monoclinic Ca2Ag2IrO6 [C2/m]; r2SCAN; per-atom electron population of the occupied Ag(4d) states: 9.7; occupied Ag 4d band center relative to the valence band maximum: -2.68 eV; per-atom electron population of the occupied Ir(5d) states: 6.1; occupied Ir 5d band center relative to the valence band maximum: -5.13 eV; per-atom electron population of the occupied O(2p) states: 5.0; occupied O 2p band center relative to the valence band maximum: -3.16 eV
tetragonal Ti2Pt2AlSb [I-42d]; r2SCAN; valence-band Fröhlich constant: 0.473; hole-polaron binding energy E_b: 15 meV; mean polar LO phonon energy: 31 meV
SrO2 [C2/c], at 300 K; r2SCAN; third-order anharmonic force in classically sampled thermal configurations as a percent of the harmonic force: 24; 4ph percentage of the scattering rate of heat-carrying modes: 35; wave-like tunneling share of κ_L in percent: 6
monoclinic Mn(PO4)F [P21/c]; HSE06; maximum absolute site-projected moment within Mn spheres: 2.56 μB
Pb3O4 [P42/mbc]; r²SCANh; atomic volume: 18.6 Å^3/atom [lab value: volume 18.20 Å³/atom (293 K, diffraction)]
rhombohedral Sc2CrVO6 [R3]; r²SCAN+U; magnetic moment: 0.00 Bohr magnetons per atom
Ta/diamond(100) interface; r2SCAN; interface energy: 3.35 J m⁻²
rhombohedral SrIr2CuGa4 [R-3m]; r2SCAN; per-atom electron population of the occupied Ir(5d) states: 8.2; occupied Ir 5d band center relative to the Fermi level: -2.90 eV; per-atom electron population of the occupied Cu(3d) states: 9.7; occupied Cu 3d band center relative to the Fermi level: -3.73 eV; per-atom electron population of the occupied Ga(4s) states: 1.2; occupied Ga 4s band center relative to the Fermi level: -6.88 eV
HgAsP [R3m]; PBEsol (remark: without LO-TO splitting); highest phonon wavenumber at q = 0 (without LO–TO splitting): 417 cm-1
monoclinic BiCdO2At [P21/m]; r²SCAN+rVV10; electric field gradient V_zz at At: 65.5 ×10²¹ V/m²; EFG asymmetry (At): 0.26
rhombohedral TlTaF6 [R-3m]; G0W0+BSE; E_B of the lowest-lying direct exciton: 2.976 eV; lowest bright exciton energy: 7.367 eV; refractive index at λ = 589 nm from the Bethe–Salpeter equation: 1.538
Nb2O2(SO4)3 [Pna21], C on O's site, site 4a at 0.21 0.47 0.04; DD-RSH-CAM; (2+/+) charge transition level above the VBM: 2.84 eV; (2+/+) charge transition level below the CBM: 4.25 eV; (+/0) charge transition level above the VBM: 5.00 eV; (+/0) charge transition level below the CBM: 2.09 eV; (0/-) charge transition level above the VBM: 5.68 eV; (0/-) charge transition level below the CBM: 1.40 eV
Pb4SSeTe2 [P4mm]; HSE06; ρ: 7.883 g/cc; mean distance to the closest neighbouring atom: 3.025 Å
cubic Cu7Cd [Fm-3m], at 10 GPa; PBEsol; atomic volume: 11.7 Å^3/atom
hexagonal Ca2Co3O8 [P63mc]; r²SCAN+U; Curie temperature T_C: 21 K; magnetic ordering temperature in the mean-field approximation: 91 K; θ_CW: 91 K; energy width of the spin-wave spectrum: 75 meV; quadratic spin-wave dispersion coefficient: 19 meV Å²; exchange stiffness coefficient: 0.15 pJ/m
Ni5Pt3 [Cmmm]; r2SCAN; magnetic moment: 0.68 Bohr magnetons per atom
orthorhombic Ag2SbOF5 [Imm2]; SevenNet-l3i5 (machine-learned potential) (remark: without LO-TO splitting); highest phonon wavenumber at q = 0 (without LO–TO splitting): 700 cm-1
orthorhombic CdTiO3 [Pna21]; r2SCAN; B/G: 2.10; longitudinal speed of sound: 6.65 km s⁻¹; shear wave velocity: 3.59 km s⁻¹; average sound speed v_avg: 4.00 km s⁻¹; Debye temperature (Θ_D): 535 K; κ_L,min: 1.6 W/m·K [lab value: CdTiO3 (perovskite structure, Pnma): longitudinal speed of sound 7.22 km/s (polycrystal, bulk density 6.331 g/cm3); CdTiO3 (perovskite, Pnma): transverse speed of sound 3.99 km/s (isotropic aggregate value)]
trigonal Ag2GaAlO4 [P-3m1], at 300 K; r2SCAN; Λ_median of heat-carrying phonons: 44 nm; median group speed of heat-conducting phonon modes: 3.9 km s⁻¹; median relaxation time τ of the heat carriers: 12 ps
orthorhombic Zr3CuC [Cmcm]; r2SCAN; average Bader charge of Zr: 1.35 e; average Bader charge of Cu: -1.78 e; average Bader charge of C: -2.27 e
tetragonal LiZnPO4(100) slab [I-4], 9.5 Å film; r2SCAN; E_vac − E_VBM: 8.03 eV
cubic Cs2SrPuO6 [Fm-3m], at 300 K; r2SCAN; Λ_median of heat-carrying phonons: 27 nm; median group speed of heat-conducting phonon modes: 2.1 km s⁻¹; median relaxation time τ of the heat carriers: 13 ps
tetragonal Sc8O5N [P4/mmm]; PBEsol; atomic volume: 12.6 Å^3/atom
orthorhombic Cd4HgS4Te [Imm2], -2% biaxial strain in the (001) plane; r2SCAN; elastic strain energy: 3.082 meV atom⁻¹; average of the two in-plane principal stresses (tension taken as positive): -0.920 GPa
rhombohedral Al3O3N [R-3m], N_i center, in the growth that favours it most; r²SCAN with HSE06 band edges (remark: further charges may be stable); formation energy (E_F = E_g/2): 6.13 eV
Nb11Co4Ir9 [Cmmm]; r2SCAN; g(E_F): 0.47 per eV per atom
triclinic CeB2O4Cl [P-1]; HSE06; calculated smallest direct gap: 4.61 eV
orthorhombic Re2S2TeSe [Imm2]; HSE06; energy relative to the composition-weighted average of ReSTe and ReSSe in their F-43m forms: 13.25 meV atom⁻¹
Sr12Au6Sn [Im-3]; r2SCAN; atomic volume: 35.7 Å^3/atom
hexagonal PuCoGa [P-62m]; r2SCAN; resistivity × MFP, worst axis: 27.1 ×10⁻¹⁶ Ω m²; transport spin polarization P_t: -58 %
orthorhombic Y4SiTe3 [Cmmm], neutral v_Te center, Te-rich; r²SCAN+rVV10; E_f: 4.11 eV
orthorhombic BaPbGeO4 [P212121]; HSE06; optical dielectric constant: 3.70; refractive index: 1.92; optical anisotropy Δn: 0.028; below-bandgap Fresnel reflectance: 0.100; electronic polarizability: 13.8 Å³ per formula unit